Cs2O6PSb (Cmcm) was studied in r²SCAN, where its D_calc equals 4.61 g cm⁻³, its energy relative to competing phases equals -39 meV/atom and its cohesive energy (E_coh) equals 4.59 eV per atom.

Within r2SCAN+rVV10, Be12V (I4/mmm) is found to have an E_form of -0.11 eV per atom.

Within r2SCAN+U, CdMn2O3 (Imm2) is found to have an energy relative to competing phases of 45 meV/atom.

Co3Sc2Si (R-3m) was studied in r²SCAN, where its highest magnetic moment on any atom equals 1.16 μB, its μ_0M equals 0.37 T, its magnitude of the spin polarisation P at the Fermi energy equals 7 % and its energy of the lowest non-ferromagnetic order relative to the ferromagnetic state equals 29.2 meV per magnetic atom.

Within PBEsol, Zr4CN3 (Pm-3m) is found to have a N(E) within ~0.4 eV of E_F of 0.285 states/eV per atom, a Hill shear modulus of 169.8 GPa, a modulus of elasticity (Hill average) of 419.0 GPa, a highest Gamma-point phonon wavenumber of the calculated cell of 549.0 cm⁻¹, an excess enthalpy over a mechanical mixture of Fm-3m ZrC and Fm-3m ZrN of -33.51 meV/atom and a VRH Poisson's ratio of 0.234.

ZrSe2S (P21/m) (temperature: 300, bands: hse06, carriers: electrons, doping: 19) was studied in r2SCAN's bands fitted to HSE06's (with spin-orbit coupling), where its band gap used in the calculation (HSE06 with spin-orbit coupling) equals 1.09 eV.

AlCZr2 MAX phase (P63/mmc) was studied in r²SCAN, where its D_calc equals 5.29 g cm⁻³, its energy relative to competing phases equals 39 meV/atom, its cohesive energy (E_coh) equals 6.39 eV per atom and its total DOS at the Fermi energy equals 0.29 per eV per atom. As measured, it has a density of 5.3 g/cm³ (theoretical density from lattice parameters).

Na2ZrF6 (P-31m) was studied in PBE, where its E_form equals -3.37 eV per atom.

ordered Ba0.25Sr0.75Cl2 (Pm-3m) was studied in HSE06@PBE, where its theoretical E_gap equals 6.63 eV.

Within r2SCAN+D3, CuITe2 (C2221) is found to have a volume per atom of 33.0 Å³ per atom. In experiments on CuITe2 (P21/c), the volume is 30.99 Å³/atom (diffraction).

Within PBE, MgO3Si (Pnma) is found to have a G-modulus of 156 GPa and an E of 382 GPa. Measurements on it find a shear modulus of 177 GPa (perovskite, 298 K, Brillouin scattering). Measurements on MgO3Si (phase not stated) find a Young's modulus of 90 GPa (ceramic).

Within PBEsol with the coupling to phonons, L21 AlCu2Sc is found to have an electronic specific heat coefficient γ of 4.74 mJ/(mol K²).